DFT results

Compound & Symmetry & System & Method & Remark & Result & experiment \\
\hline
Cs2AgRhF6 & Fm-3m & (110) surface, 12.4 Å film & HSE06 & - & surface electron affinity 3.36 eV & - \\
Mg2SiO4 & P-3m1 & (0001) surface, ending in half a plane of Mg over O, from the bulk band edges & HSE06 & - & surface electron affinity -1.40 eV & - \\
Hf7ZrO16 & I-4m2 & (101) surface, ending in 2 O over 2 O and 4 Hf, from the bulk band edges & r2SCAN & - & surface electron affinity 2.49 eV & - \\
ScRbCs2F6 & - & (110) thin film, around 13 Å in thickness, indices relative to the ordered structure's axes & HSE06 & - & electron affinity 1.22 eV & - \\
antifluorite disodium telluride & - & (110) surface, Na2Te termination above Na2Te, from the bulk band edges & r²SCAN+rVV10 & - & surface electron affinity 2.33 eV & - \\
Al2Cu2Se3S & C2 & (110) surface, Cu termination above Se, from the bulk band edges & HSE06 & - & surface electron affinity 3.39 eV & - \\
Al2AuAgO4 & P-6m2 & (11-20) surface, d_slab = 4.3 Å & mBEEF & - & surface electron affinity 3.78 eV & - \\
Sc2Ba3O5S & P4/mmm & (113) surface, a half-occupied layer of Sc2S termination above 2 O, from the bulk band edges & HSE06 & - & surface electron affinity -0.44 eV & - \\
FeZnF4 & Cmmm & (100) surface, F termination above ZnFeF2, from the bulk band edges & r²SCAN+U & - & surface electron affinity 4.34 eV & - \\
chalcopyrite zinc silicon diarsenide & - & (101) surface, a half-occupied layer of As termination above Zn, from the bulk band edges & HSE06 & - & surface electron affinity 3.24 eV & - \\
Rb2KOCl & Cmcm & (110) surface, 11.8 Å film & r2SCAN & - & surface electron affinity 0.81 eV & - \\
Cd2TeSe & P3m1 & (10-12) surface, a half-occupied layer of Cd termination above Te, from the bulk band edges & r²SCAN+rVV10 & - & surface electron affinity 4.90 eV & - \\
Sn2Ti2ZrSe10 & C2/m & two-dimensional crystal, 2 monolayers & HSE06+D3(BJ) & - & surface electron affinity 5.28 eV & - \\
PrP3O9 & C2221 & (110) surface, ending in PrO over 2 O, from the bulk band edges & r2SCAN & 4f levels left out & surface electron affinity 0.61 eV & - \\
CaBiO3 & R3 & (11-20) surface, ending in 2 O over O, from the bulk band edges & r2SCAN & - & surface electron affinity 4.42 eV & - \\
BaSr2GaO4F & I4/mcm & (101) surface, ending in half a plane of O2F over Sr, from the bulk band edges & r2SCAN & - & surface electron affinity 0.75 eV & - \\
Mn4B2S6O25 & P-3 & (0001) surface, ending in Mn over 3 O, from the bulk band edges & r²SCAN+U & - & surface electron affinity 0.65 eV & - \\
orthorhombic barium plutonate & - & (010) surface, O termination above Pu, from the bulk band edges & HSE06 & - & surface electron affinity 1.63 eV & - \\
corundum-type In2O3 & R-3c & (11-20) surface, 11.0 Å film & PBEsol & - & surface electron affinity 6.05 eV & In2O3 (Ia-3): surface electron affinity = 4.5 eV \\
barium copper tin sulfide & P3121 & (10-10) surface, S termination above CuS, from the bulk band edges & HSE06 & - & surface electron affinity 3.54 eV & BaCu2SnS4 (P3121): surface electron affinity = 3.28 eV (film, UPS and inverse photoemission) \\
CuNa2F4 & P21/c & (10-2) surface, Na termination above F, from the bulk band edges & r2SCAN & - & surface electron affinity 3.57 eV & - \\
C4H20MnN4O18V6 & P-1 & (01-1) surface, ending in H (out of O2H2) over half a plane of H, COH (out of C2OH2), half a plane of H, 2 N, CH (out of C2OH2), half a plane of H, VO2, H, O2H (out of O2H2) and O, from the bulk band edges & r²SCAN+U+rVV10 & - & surface electron affinity 3.69 eV & - \\
ZnCu2SiSe2S2 & C2 & (001) surface, a half-occupied layer of Zn termination above Se, from the bulk band edges & HSE06 & - & surface electron affinity 3.70 eV & - \\
PtSn2S5Se & - & two-dimensional crystal & HSE06 & doubtful & electron affinity 4.47 eV & - \\
CoSr2Si2O7 & P-421m & (110) surface, Sr termination above 2 O, from the bulk band edges & r²SCAN+U & - & surface electron affinity 0.55 eV & - \\
ilmenite-type zinc metagermanate & - & (10-11) surface, d_slab = 12.4 Å & r²SCAN+D3(BJ) & - & surface electron affinity 4.89 eV & - \\
GaInSe2 & P3m1 & two-dimensional crystal, 2 monolayers & rev-vdW-DF2 & - & surface electron affinity 4.93 eV & - \\
piemontite (Ca2MnAl2Si3O13H) & - & (001) surface, Ca (out of CaO) termination above 2 O, 2 O (out of O2H), SiO, Si, Mn, O, CaO, O, O, Si, 2 O, 2 Al, 2 O, Si, O, O, CaO, O, Mn, Si, SiO, O2H, 2 O, O, CaO and 2 Al, from the bulk band edges & HSE06 & - & surface electron affinity 3.25 eV & - \\
CoNb2O6 & Pbcn & (110) surface, ending in O over O and CoNb, from the bulk band edges & HSE06 & - & surface electron affinity 3.37 eV & - \\
Ga3AlPSb3 & - & (11-20) film, about 8 Å thick (on the ordered crystal's own axes), with Bi for the outermost Sb & HISS & - & electron affinity 3.52 eV & - \\
LuBiO3 & C2/c & (11-1) surface, ending in O over BiO, from the bulk band edges & HSE06 & - & surface electron affinity 3.51 eV & - \\
anti-Ruddlesden-Popper Na4OI2 & - & (100) surface, d_slab = 11.6 Å & r²SCAN+D4 & - & surface electron affinity 1.87 eV & - \\